Calculated properties

AlTaO4 (I4_1/a) / r2SCAN / isochoric heat capacity (50 K): 9.6 J/(mol K) / isochoric heat capacity (100 K): 32.4 J/(mol K) / isochoric heat capacity (200 K): 74.4 J/(mol K) / isochoric heat capacity (298 K): 101.4 J/(mol K) / isochoric heat capacity (600 K): 133.8 J/(mol K) / isochoric heat capacity (1000 K): 143.4 J/(mol K); vs experimental value: AlTaO4 (C2/m): heat capacity 97.08 J/(mol K) (polycrystal, 273 K, DSC)
CoSb2O6 (P-31m) / r²SCAN+U / isochoric heat capacity (50 K): 20.7 J/(mol K) / isochoric heat capacity (100 K): 60.3 J/(mol K) / isochoric heat capacity (200 K): 124.2 J/(mol K) / isochoric heat capacity (298 K): 163.8 J/(mol K) / isochoric heat capacity (600 K): 205.2 J/(mol K) / isochoric heat capacity (1000 K): 216.9 J/(mol K)
Nd3NiAlS7 (P6_3) / r2SCAN / isochoric heat capacity (50 K): 71 J/(mol K) / isochoric heat capacity (100 K): 162 J/(mol K) / isochoric heat capacity (200 K): 245 J/(mol K) / isochoric heat capacity (298 K): 271 J/(mol K) / isochoric heat capacity (600 K): 292 J/(mol K) / isochoric heat capacity (1000 K): 296 J/(mol K)
Be3P2 (P42/nmc) / r2SCAN / isochoric heat capacity (50 K): 6.5 J/(mol K) / isochoric heat capacity (100 K): 29.0 J/(mol K) / isochoric heat capacity (200 K): 71.0 J/(mol K) / isochoric heat capacity (298 K): 94.0 J/(mol K) / isochoric heat capacity (600 K): 115.5 J/(mol K) / isochoric heat capacity (1000 K): 121.5 J/(mol K)
BaGa4O7 (P6_3/m) / r2SCAN / isochoric heat capacity (50 K): 35 J/(mol K) / isochoric heat capacity (100 K): 95 J/(mol K) / isochoric heat capacity (200 K): 181 J/(mol K) / isochoric heat capacity (298 K): 228 J/(mol K) / isochoric heat capacity (600 K): 277 J/(mol K) / isochoric heat capacity (1000 K): 290 J/(mol K)
AgMnInTe3 (Cm) / r²SCAN+rVV10 / isochoric heat capacity (50 K): 75.0 J/(mol K) / isochoric heat capacity (100 K): 117.6 J/(mol K) / isochoric heat capacity (200 K): 139.8 J/(mol K) / isochoric heat capacity (298 K): 145.2 J/(mol K) / isochoric heat capacity (600 K): 148.8 J/(mol K) / isochoric heat capacity (1000 K): 149.4 J/(mol K)
chalcopyrite ZnGeN2 / r2SCAN / isochoric heat capacity (50 K): 8.8 J/(mol K) / isochoric heat capacity (100 K): 27.6 J/(mol K) / isochoric heat capacity (200 K): 53.6 J/(mol K) / isochoric heat capacity (298 K): 70.4 J/(mol K) / isochoric heat capacity (600 K): 90.0 J/(mol K) / isochoric heat capacity (1000 K): 96.0 J/(mol K)
Mn2Hf3S8 (C2/m) / r2SCAN / isochoric heat capacity (50 K): 79 J/(mol K) / isochoric heat capacity (100 K): 177 J/(mol K) / isochoric heat capacity (200 K): 268 J/(mol K) / isochoric heat capacity (298 K): 296 J/(mol K) / isochoric heat capacity (600 K): 317 J/(mol K) / isochoric heat capacity (1000 K): 321 J/(mol K)